Simulation summary

Cs$_2$ZnGe$_3$Te$_8$ [P2$_1$2$_1$2$_1$]; r²SCAN0; calculated band gap: 2.14 eV [observed: band gap 1.07 eV (orthorhombic)]
CsKGeTeS$_2$ [C2/m]; r²SCAN+rVV10; volume: 33.8 Å³/atom
ZrPtGa [P-62c]; Eliashberg theory (on r²SCAN's linear response, with PBEsol's spin-orbit correction); product of λ and the phonons' mean square energy: 88.3 meV²; logarithmic mean energy of the phonons that couple in r2SCAN, with any correction for spin-orbit coupling: 12.5 meV
Ta$_3$Cr$_2$Ru [P4/mmm]; r2SCAN; unscreened plasma energy of free electrons: 4.87 eV; least unscreened plasma energy over polarisations: 4.26 eV; lowest plasmon: 16.56 eV; sunlight absorbed by an opaque piece: 42 %; daylight through a 10 nm film: 14 %; width of hyperbolic range: 0.00 eV
Sc2AlN3 [P-3m1]; HSE06; calculated band gap: 1.44 eV
AlTiV$_2$O$_6$ [R3]; r²SCAN+U; calculated band gap: 0.62 eV
amorphous Al–N–O (42.9 at.% Al, 14.3 at.% N and 42.9 at.% O), fluorine dopant on a nitrogen site, average over sites; HSE06 (remark: this method missed its lab check in oxides; a learned potential made the glass; only 1 of 6 sites gave a value); vertical level above valence band (charge +1 to +2): 0.75 eV; vertical level below conduction band (charge +1 to +2): 4.15 eV; vertical level above valence band (charge +1 to 0): 4.49 eV; vertical level below conduction band (charge +1 to 0): 0.41 eV
α-Fe2O3 [R-3c]; r2SCAN; volume: 10.0 Å³/atom [observed: volume 10.06 Å³/atom (diffraction)]
Sb$_2$TeSe$_2$ [C2/m]; r2SCAN; shear modulus: 12 GPa; Young's modulus: 29 GPa
Bi$_2$N$_2$Se$_3$ [P$\bar{1}$]; r²SCAN+rVV10; electrons per atom (filled shells, Bi 6s): 1.9; band centre from the valence band top (filled shells, Bi 6s): -10.44 eV; electrons per atom (filled shells, Bi 6p): 2.0; band centre from the valence band top (filled shells, Bi 6p): -3.14 eV; electrons per atom (filled shells, N 2p): 3.0; band centre from the valence band top (filled shells, N 2p): -6.88 eV
pseudowollastonite-type strontium metasilicate; evGW0; calculated band gap: 8.20 eV
Zn$_5$Ga$_4$Al$_2$ [C2/m]; r2SCAN; permittivity at 633 nm (ε1): -39; permittivity at 633 nm (ε2): 32